First-principles data

According to GW (G0W0 from PBEsol), beta-lithium antimonide has a calculated band gap Eg of 1.27 eV. In experiments on it, the band gap is 1.25 eV (β).

According to DFT-PBEsol, LaCoSi (space group P4/nmm) has a calculated band gap Eg of 0.00 eV.

According to DD-r2SCANH with spin-orbit coupling, Cs2CuAuO2 (space group Imm2) has a calculated band gap Eg of 3.24 eV.

According to DFT-PBEsol, the (110) surface of cristobalite-like GeSe2 (space group I-42d) (8.2 Å film) has a calculated band gap Eg of 1.46 eV. Experimentally, bulk GeSe2 (amorphous) has an optical gap of 2.2 eV (optical absorption).

According to DFT-HSE06, antifluorite magnesium stannide (space group Fm-3m, #225) has a calculated band gap Eg of 0.20 eV. As measured, Mg2Sn (Fm-3m) has a band gap of 0.21 eV (antifluorite, 298 K).

At the r2SCAN+rVV10 level, tetragonal AgTmPo2 (space group P-421m, #113) (remark: 4f levels left out) shows a calculated band gap Eg of 0.72 eV.

At the PBE0@PBE level, trigonal Cd2CaP2 (space group P-3m1, #164) (+2.4% equibiaxial strain in (0001)) shows a calculated band gap Eg of 1.81 eV. When unstrained Cd2CaP2 (P-3m1) is measured, the band gap is 1.58 eV (powder, photoluminescence).

According to DFT-HSE06, tetragonal GaSr2BaS4Cl (space group I4/mcm, #140) has a calculated band gap Eg of 4.08 eV.

At the DFT-PBE level, BaMg4Ge2 (space group P42/mnm) shows a calculated band gap Eg of 0.00 eV.

At the PBE0 level, monoclinic barium tungstate (space group P21, #4) shows a calculated band gap Eg of 5.20 eV.

At the DFT-r2SCAN level, tetragonal Ru2NaSi2 (space group I4/mmm, #139) shows a calculated band gap Eg of 0.00 eV.

At the DFT-HSE06 level, orthorhombic LaBaPS (space group Pnma, #62) shows a calculated band gap Eg of 1.48 eV.